compound; space group; theory; r2SCAN gap with the coupling [eV]; observed
RbBa2PaO5; Immm; r2SCAN with spin–orbit coupling; 3.04; -
ordered Sr0.75Ca0.25SnO3; Pm; r2SCAN with spin–orbit coupling; 2.77; -
ordered Cd0.75Zn0.25F2; Pm-3m; r2SCAN with spin–orbit coupling; 3.80; -
CsV2SbO8; P-3; r2SCAN with spin–orbit coupling; 3.29; -
YBiO2I2; P4mm; r2SCAN with spin–orbit coupling; 1.73; -
ordered BaSe0.5S0.5; R3m; r2SCAN with spin–orbit coupling; 2.42; -
PbZnIn2O6; R3; r2SCAN with spin–orbit coupling; 0.91; -
Y2PoSe2; Immm; r2SCAN with spin–orbit coupling; 1.25; -
C11H14O3; P1; r2SCAN with spin–orbit coupling; 4.72; -
tetragonal thallium monosulfide; I4/mcm; r2SCAN with spin–orbit coupling; 0.60; band gap 0.94 eV (thermal gap from electrical transport)
Ca2H2Te; I4/mmm; r2SCAN with spin–orbit coupling; 1.59; -
K2SeCl8; C2/m; r2SCAN with spin–orbit coupling; 2.12; -
Hf2Pt2InSb; I-42d; r2SCAN with spin–orbit coupling; 0.92; -
YPSe2S2; P-1; r2SCAN with spin–orbit coupling; 1.65; -
Bi2Sn6Se9; Cmcm; r2SCAN with spin–orbit coupling; 0.00; -
finnemanite (Pb5As3O9Cl); -; r2SCAN with spin–orbit coupling; 2.79; -
NaCeClF4; C2/m; r2SCAN with spin–orbit coupling; 1.04; -
C13H17BrClNO2; P21; r2SCAN with spin–orbit coupling; 4.52; -
SrLuSi4N7; P63mc; r2SCAN with spin–orbit coupling; 3.57; -
Sn(AsO4)F; Pnma; r2SCAN with spin–orbit coupling; 3.01; -